BLYP predicts that cubic PtRuP (F4̄3m) (remark: without LO-TO splitting) has a highest-frequency Γ mode without LO–TO splitting of 267 cm-1. DFT-r2SCAN predicts that monoclinic HfSnK₂Se₄ (P2/m) (remark: without LO-TO splitting) has a highest-frequency Γ mode without LO–TO splitting of 184 cm-1. DFT-PBEsol predicts that Ba4N2HI (R-3m) (+2.25% uniaxial strain along [0001], other dimensions held) (remark: without LO-TO splitting) has a highest-frequency Γ mode without LO–TO splitting of 669 cm-1. r2SCAN+U gives orthorhombic GaFeNiO₄ (Imma) (remark: without LO-TO splitting) a highest-frequency Γ mode without LO–TO splitting of 715 cm-1. PET-MAD-S 1.6 (machine-learned potential) gives cubic RuWNbTa (F4̄3m) (remark: without LO-TO splitting) a highest-frequency Γ mode without LO–TO splitting of 195 cm-1. SevenNet-l3i5 (machine-learned potential) gives monoclinic CuPtO₂ (P2/m) (remark: without LO-TO splitting) a highest-frequency Γ mode without LO–TO splitting of 617 cm-1. In experiments on NbKO3 (R3m), the highest zone-centre phonon is 600 cm⁻¹ (A1(TO) frequency). DFT-r2SCAN gives rhombohedral NbKO₃ (R3m) (remark: without LO-TO splitting) a highest-frequency Γ mode without LO–TO splitting of 591 cm-1. DFT-r2SCAN predicts that Ca2GaTaO6 (C2/m) (remark: has imaginary modes; without LO-TO splitting) has a highest-frequency Γ mode without LO–TO splitting of 847 cm-1. rVV10 gives orthorhombic Ti₃Zr₃Te₄ (Amm2) (remark: without LO-TO splitting) a highest-frequency Γ mode without LO–TO splitting of 234 cm-1. SevenNet-0 (machine-learned potential) predicts that orthorhombic Ca₄N₂Se (Cmcm) (remark: without LO-TO splitting) has a highest-frequency Γ mode without LO–TO splitting of 446 cm-1. PET-OMat-S (machine-learned potential) predicts that trigonal AlGa₂AsSb₂ (P3m1) (in the Ga₂AlPSb₂ lattice) (remark: without LO-TO splitting) has a highest-frequency Γ mode without LO–TO splitting of 331 cm-1. PET-OMat-S (machine-learned potential) predicts that ZrMn2Pd9 (P4/mmm) (remark: without LO-TO splitting) has a highest-frequency Γ mode without LO–TO splitting of 200 cm-1. r2SCAN+rVV10 predicts that Ba4As2Se (Fd-3m) (remark: without LO-TO splitting) has a highest-frequency Γ mode without LO–TO splitting of 158 cm-1. DFT-r2SCAN predicts that orthorhombic GaInPAs (Pmm2) (remark: without LO-TO splitting) has a highest-frequency Γ mode without LO–TO splitting of 324 cm-1. Measurements on unstrained InSe (P-6m2) find a highest zone-centre phonon of 226 cm⁻¹ (Raman scattering). rev-vdW-DF2 predicts that ε-InSe (+1.2% equibiaxial strain in (0001)) (remark: without LO-TO splitting) has a highest-frequency Γ mode without LO–TO splitting of 213 cm-1. DFT-r2SCAN gives Ba3Rh2ZrO9 (P63/mmc) (remark: without LO-TO splitting) a highest-frequency Γ mode without LO–TO splitting of 788 cm-1. DFT-r2SCAN predicts that orthorhombic CoZr₃ (Cmcm) (shear strain of +2.25% between the [010] and [001] directions) (remark: without LO-TO splitting) has a highest-frequency Γ mode without LO–TO splitting of 217 cm-1. r2SCANh gives monoclinic CsSrSiO₄H (P2₁) (remark: without LO-TO splitting) a highest-frequency Γ mode without LO–TO splitting of 2770 cm-1. DFT-PBEsol predicts that orthorhombic TlAl₂Ir₃Mn₃Ta₃ (Imm2) (-1.5% equibiaxial strain in (001)) (remark: without LO-TO splitting) has a highest-frequency Γ mode without LO–TO splitting of 335 cm-1. PET-OMAD-S (machine-learned potential) gives trigonal Ga₂BAs₂Sb (P3m1) (remark: without LO-TO splitting) a highest-frequency Γ mode without LO–TO splitting of 596 cm-1. DFT-PBEsol gives tetragonal AlFe₂Ti (P4/mmm) (-1.5% equibiaxial strain in (100)) (remark: without LO-TO splitting) a highest-frequency Γ mode without LO–TO splitting of 388 cm-1. DFT (LDA) predicts that BaIrTe (P-6m2) (remark: without LO-TO splitting) has a highest-frequency Γ mode without LO–TO splitting of 202 cm-1. HISS gives NiAs-type TiS (-1.6% equibiaxial strain in (101̄0)) (remark: without LO-TO splitting) a highest-frequency Γ mode without LO–TO splitting of 373 cm-1. DFT-HSE06 predicts that cubic AlGaNi (F4̄3m) (remark: without LO-TO splitting) has a highest-frequency Γ mode without LO–TO splitting of 283 cm-1. DFT-PBEsol gives trigonal Al₂SrC₂ (P3̄m1) (remark: without LO-TO splitting) a highest-frequency Γ mode without LO–TO splitting of 558 cm-1. MACE-MPA-0 (machine-learned potential) predicts that hexagonal SnLiSr (P6̄m2) (remark: without LO-TO splitting) has a highest-frequency Γ mode without LO–TO splitting of 268 cm-1. r2SCAN+rVV10 predicts that hexagonal PtBaTe (P6₃/mmc) (remark: without LO-TO splitting) has a highest-frequency Γ mode without LO–TO splitting of 135 cm-1. DFT-r2SCAN predicts that RbH5P2O8 (C2/c) (remark: has imaginary modes; without LO-TO splitting) has a highest-frequency Γ mode without LO–TO splitting of 3102 cm-1. PET-OMat-S (machine-learned potential) gives orthorhombic VCo₄Ge (Pmc2₁) (remark: without LO-TO splitting) a highest-frequency Γ mode without LO–TO splitting of 284 cm-1. DFT-r2SCAN predicts that monoclinic TiNi (P2₁/m) (shear strain of +2.4% between the [100] and [010] directions) (remark: without LO-TO splitting) has a highest-frequency Γ mode without LO–TO splitting of 259 cm-1. DFT-PBEsol gives monoclinic Zn₃PbSe₂STe (Cm) (in the CdZn₃Se₂STe lattice) (remark: doubtful: this method may have relaxed the cell to another structure than the given one; without LO-TO splitting) a highest-frequency Γ mode without LO–TO splitting of 271 cm-1. MACE-MPA-0 (machine-learned potential) gives monoclinic WCrV₈ (C2/m) (remark: without LO-TO splitting) a highest-frequency Γ mode without LO–TO splitting of 276 cm-1.